Simulation summary

* SnAs3 (Pnnm): r²SCAN volume 28.0 Å³/atom
* Cu2VO5 (C2/m): r2SCAN+U volume 13.0 Å³/atom
* CrMn2As4 (C2/m): r²SCAN volume 18.1 Å³/atom
* Mg3GeS4 (I-42m): SevenNet-0 (machine-learned potential) volume 24.5 Å³/atom
* CdOsBr6 (C2/m): r2SCAN+rVV10 volume 28.8 Å³/atom
* β-PtO2, -3% uniaxial strain along [001]: HSE volume 10.5 Å³/atom
* FrCs3I4 (Cmmm): r²SCAN volume 59.9 Å³/atom
* AlGaSe5 (I-4), at 2 GPa: r2SCAN+D3(BJ)-ATM volume 23.0 Å³/atom
* Ni4TiGeO8 (Immm): r2SCAN+U volume 10.4 Å³/atom
* C12H10Br2Se2 (P21): r2SCAN+rVV10 volume 12.6 Å³/atom
* SrLuCuS2Se (Cmcm): GGA-PBEsol volume 21.6 Å³/atom
* Co2GaGe2 (P-3m1): PET-OMat-S (machine-learned potential) volume 13.9 Å³/atom
* C2H4Sb4 (P21/c): rVV10 volume 18.5 Å³/atom
* TaMo2AlB8 (P6/mmm): PET-OMAD-S (machine-learned potential) volume 8.7 Å³/atom
* Y2RuO6 (P-1): r²SCAN volume 12.4 Å³/atom
* Y3ZrAl8 (R3m): r²SCAN volume 19.5 Å³/atom
* AgMnP2Se6 (C2): r2SCAN+rVV10 volume 23.5 Å³/atom
* CuMnOSe (P-1): r2SCAN+rVV10 volume 15.9 Å³/atom
* CsNaHgS2 (Cmme): r2SCAN+rVV10 volume 29.5 Å³/atom
* SrZrAu2 (P4/mmm): AM05 volume 22.9 Å³/atom
* Ti2NiAl3 (P63/mmc): r²SCAN volume 14.8 Å³/atom
* IrAgZnGa (F-43m): GGA-PBEsol volume 14.5 Å³/atom
* layered LiCoO2: r2SCAN+U+rVV10 volume 7.9 Å³/atom [expt.: volume 8.06 Å³/atom (diffraction)]
* Ba2SrCoO4(O2) (P-1): r2SCAN+U volume 16.9 Å³/atom
* Sr2CuPBi (P21/m): r²SCAN volume 29.9 Å³/atom
* TiZr2Rh4Zn (R-3m): PET-MAD-S 1.6 (machine-learned potential) volume 16.0 Å³/atom
* Fe3Pd (Pmmn): r²SCAN volume 13.1 Å³/atom [expt.: Fe3Pd (Pm-3m): volume 13.91 Å³/atom (diffraction)]
* Sr2CuFeO6 (Fm-3m): r2SCAN+U volume 11.3 Å³/atom
* cubic perovskite CaTiO3: r2SCAN0 volume 11.2 Å³/atom [expt.: CaTiO3 (Pnma): volume 11.18 Å³/atom (diffraction)]
* Ta2V0.5Co0.5O6 (P42/mnm), random alloy: r2SCAN+U volume 11.5 Å³/atom
* Cs2Mg3F8 (C2/m): r²SCAN volume 17.0 Å³/atom
* C17H14N4OS (P-1): r2SCAN+rVV10 volume 9.6 Å³/atom